- Sr3NiInO6 in C2/c: r2SCAN+U minimum Ni–O interatomic distance 1.92 angstrom, minimum In–O interatomic distance 2.15 angstrom, minimum Sr–O interatomic distance 2.48 angstrom
- C6H8FeN8O2S2 in C2/c: r2SCAN+rVV10 B/G ratio 2.48, longitudinal elastic wave velocity (vl) 4.31 km s⁻¹, shear wave velocity 2.21 km s⁻¹, mean sound velocity vm 2.47 km s⁻¹, Debye temperature TD 330 K, theoretical minimum κL 0.97 W/(m K)
- CsAgAsCl6 in C2, uniaxial strain ∥ [001]: +1%: HSE03 (remark: doubtful: the average over energy may be far from the value at the Fermi level itself, and can even change the other way) mean density of states in a window of roughly ±0.2 eV centred on EF 0.525 states/eV per atom
- WTeBr9 in P2_1/m: HSE06 hybrid DFT maximum magnitude of the atomic-sphere moment μ(W) 0.64 Bohr magnetons
- TlAs in P6_3mc: r2SCAN meta-GGA mean atomic volume 31 A^3/atom
- VIr7 in Fm-3m: r2SCAN meta-GGA formation energy per atom -0.3 eV/atom
- Mg6PdAg2 in P-3m1: r2SCAN meta-GGA shear modulus of elasticity 28.3 GPa, Young's modulus of elasticity 73.3 GPa, Poisson's coefficient ν 0.30, crystallographic density Dx 4.63 g/cm^3, bulk modulus of elasticity 60.3 GPa, universal anisotropy factor AU 2.7
- ordered Mg0.5Hg0.5SiP2 in I-4, cobalt incorporated on the magnesium sublattice (Co_Mg), at the defect's most favorable μ limit: r2SCAN with HSE06 band edges formation energy in the -3 charge state with the Fermi level at the valence band maximum 8.31 eV
- ordered NbTe0.5Se1.5 in P-6m2: r2SCAN+rVV10 magnetic moment 0.3 μB/atom
- α-magnesium pyrovanadate, aluminum incorporated on the magnesium sublattice (Al_Mg), atomic position 4e: 0.15, 0.12, 0.46: r2SCAN with HSE06 band edges (remark: further charges may be stable) zero-phonon transition energy for hole capture by the q = 0 defect 3.75 eV, mean energy of the phonons coupled to hole capture by a centre of charge 0 90 meV, luminescence peak if a centre of charge 0 captures a hole radiatively 3.36 eV
- glassy Si40N40O20, titanium incorporated on the silicon site (Ti_Si), site average: HSE06 hybrid DFT (remark: this method failed its lab check in oxides; a learned potential made the glass; the carrier often lies away from the defect) trap level Et − Ev (+1/0) 0.45 eV, trap depth Ec − Et (+1/0) 4.24 eV
- V6Cr5Ni in Immm: r2SCAN + SOC spin magnetization 0.08 T
- MgFeCrO4 in P4122: r2SCAN+U √⟨u²⟩ per Cartesian component for Mg at 0 K 0.048 angstrom, √⟨u²⟩ per Cartesian component for Fe at 0 K 0.039 angstrom, √⟨u²⟩ per Cartesian component for Cr at 0 K 0.036 angstrom, √⟨u²⟩ per Cartesian component for O at 0 K 0.051 angstrom
- Sc2SnC MAX phase: r2SCAN+rVV10 crystallographic density Dx 5.07 g/cm^3, atomisation energy per atom 5.72 eV/atom, density of states at the Fermi energy 0.403 per eV per atom
- Ag2HgSnTeSe3 in Cm: r2SCAN+rVV10 B/G ratio 3.37, longitudinal elastic wave velocity (vl) 2.91 km s⁻¹, shear wave velocity 1.34 km s⁻¹, mean sound velocity vm 1.51 km s⁻¹, Debye temperature TD 147 K, theoretical minimum κL 0.33 W/(m K)
- PrV2Al20 in Fd-3m: r2SCAN meta-GGA reflectance (λ = 450 nm) 63 %, reflectance (λ = 550 nm) 67 %, reflectance (λ = 633 nm) 68 %, reflectance (λ = 650 nm) 70 %
- CaGe4O9 in C2, holes: r2SCAN + SOC (remark: The holes are so heavy that they may hop rather than move in bands, which the calculation assumes) (S²σ/τ)_max at room temperature 15 ×10¹⁰ W/(m K² s), (S²σ/τ)_max at T = 600 K 15 ×10¹⁰ W/(m K² s), (S²σ/τ)_max at T = 900 K 15 ×10¹⁰ W/(m K² s)
- Al2SnO5 in Cmcm: r2SCAN meta-GGA pressure derivative of the band gap 32.6 meV/GPa, calculated change in band gap per unit volumetric strain -6.06 eV, calculated direct-gap volume deformation potential aV -6.11 eV, bulk modulus of elasticity 186 GPa
- Li3U2PuS6 in C2/m: r2SCAN meta-GGA 6d-projected electron count per U site in the occupied bands 2.2, 5f-projected electron count per U site in the occupied bands 3.0, occupied U 5f band centre relative to EF -0.85 eV, 6d-projected electron count per Pu site in the occupied bands 2.0, 5f-projected electron count per Pu site in the occupied bands 5.4, occupied Pu 5f band centre relative to EF -1.01 eV
- diamond cubic elemental tin: r2SCAN+rVV10 (remark: without LO-TO splitting) top zone-centre optical mode 192 cm-1; vs experiment: Sn (diamond cubic (alpha-Sn), Fd-3m): highest zone-centre phonon 198 cm⁻¹ (film, 300 K, Raman spectroscopy)
- ZrNb2MoS8 in P3m1: PBEsol+DMFT largest long-lived d-shell local moment in the paramagnetic state 0.271 Bohr magnetons, largest equal-time local magnetic moment of any d shell 1.757 Bohr magnetons, m*/m_band 1.178
- Li3Fe4CrO8 in C2/m: r2SCAN+U net magnetization 0.54 T
- YPS (Y2Si2O7) in P2_1/m: PBEsol, at the ground state's structure estimated energy separation from the Ce³⁺ 5d state to the conduction band minimum 0.44 eV
- glassy 65.6SiO2·19.4TiO2·7.5P2O5·7.5ZrO2: r2SCAN+rVV10 (remark: a learned potential made the glass; this method failed its lab check; its conductivities tend to be low) harmonic (Allen-Feldman) thermal conductivity at 100 K 0.429 W/(m K), harmonic (Allen-Feldman) thermal conductivity at 150 K 0.576 W/(m K), harmonic (Allen-Feldman) thermal conductivity at 200 K 0.676 W/(m K), harmonic (Allen-Feldman) thermal conductivity at 250 K 0.748 W/(m K), harmonic (Allen-Feldman) thermal conductivity at 400 K 0.877 W/(m K), harmonic (Allen-Feldman) thermal conductivity at 500 K 0.926 W/(m K)
- Zr2TaS5Te in Cm, +1% biaxial strain in the (001) plane, other dimensions held: r2SCAN+D3(BJ) mean density of states in a window of roughly ±0.2 eV centred on EF 0.385 states/eV per atom, strain energy 2.170 meV/atom, average in-plane stress (σxx + σyy)/2 (tensile > 0) 1.478 GPa
- Mg6Pt2Ag in P-3m1: r2SCAN meta-GGA Pt 5d contribution to N(EF) in states per eV per Pt atom 0.18, Ag 4d contribution to N(EF) in states per eV per Ag atom 0.037
- Mn2(SO4)3 in P21/c: r2SCAN+U shifted to the HSE06 gap direct absorption onset at α = 1 μm⁻¹ 2.84 eV, calculated excess of the optical onset over the energy gap 0.08 eV, direct absorption onset at α = 10 μm⁻¹ 3.03 eV, direct contribution to the absorption coefficient at 589 nm 0.00 per μm, theoretical maximum power conversion efficiency of a 0.5 μm thick solar cell from direct absorption 6.5 %
- Ca2RuCu3Ge4 in P-4m2: r2SCAN meta-GGA reflectance (λ = 450 nm) 45 %, reflectance (λ = 550 nm) 60 %, reflectance (λ = 633 nm) 62 %, reflectance (λ = 650 nm) 64 %
- CuScHfSe4 in Imma: HSE06 + SOC undoped thermopower at room temperature with ∇T along a -44 μV K⁻¹, undoped thermopower at 600 K with ∇T along a -45 μV K⁻¹, undoped thermopower at 900 K with ∇T along a -43 μV K⁻¹, Seebeck coefficient along b at zero doping and T = 300 K -289 μV K⁻¹, Seebeck coefficient along b at zero doping and T = 600 K -134 μV K⁻¹, Seebeck coefficient along b at zero doping and T = 900 K -81 μV K⁻¹
- In2AlNP2 in P3m1: PET-MAD-S 1.6 (machine-learned potential) (remark: without LO-TO splitting) top zone-centre optical mode 692 cm-1
- RuSeS in P2_13, 300 K: r2SCAN meta-GGA cutoff frequency for 50% of the phonon heat transport 91 cm-1, cutoff frequency for 90% of the phonon heat transport 151 cm-1
- Mn2(PO4)Cl in Pna21: r2SCAN+U P-site Vzz 0.74 ×10²¹ V/m², electric field gradient asymmetry η at the phosphorus nucleus 0.82, Cl-site Vzz -7.34 ×10²¹ V/m², electric field gradient asymmetry η at the chlorine nucleus 0.38, abs(CQ) for Cl 14.5 MHz, highest pure quadrupole resonance frequency of chlorine 7.42 MHz